With r2SCAN, we obtain for CK2O7PSb (space group P2_1/m) a calculated lowest direct bandgap including spin-orbit interaction of 4.55 eV. Calculations on Al2O9Sr3W (space group P-3m1) with r2SCAN yield a calculated lowest direct bandgap including spin-orbit interaction of 2.45 eV. Calculations on Cs2NaTlCl4 (space group P2/m) with r2SCAN+rVV10 yield a calculated lowest direct bandgap including spin-orbit interaction of 3.87 eV. Calculations on Cd2SbBr (space group I-42d) with r2SCAN+rVV10 yield a calculated lowest direct bandgap including spin-orbit interaction of 0.83 eV. With r2SCAN, we obtain for LiO3RaY (space group Cmcm) a calculated lowest direct bandgap including spin-orbit interaction of 3.86 eV. Calculations on Au6Cs4Se5 (space group P31m) with r2SCAN+rVV10 yield a calculated lowest direct bandgap including spin-orbit interaction of 2.31 eV. Calculations on Ba4BiPO (space group I4mm) with r2SCAN+rVV10 yield a calculated lowest direct bandgap including spin-orbit interaction of 0.47 eV. Calculations on Bi2CaO5 (space group Pbca) with r2SCAN yield a calculated lowest direct bandgap including spin-orbit interaction of 1.05 eV. Calculations on HgS (space group I-43m) with r2SCAN+rVV10 yield a calculated lowest direct bandgap including spin-orbit interaction of 0.50 eV. As measured, HgS (P3221) has a band gap of 2.0 eV. With r2SCAN, we obtain for S4ScSiTl (space group P2_1/m) a calculated lowest direct bandgap including spin-orbit interaction of 2.25 eV.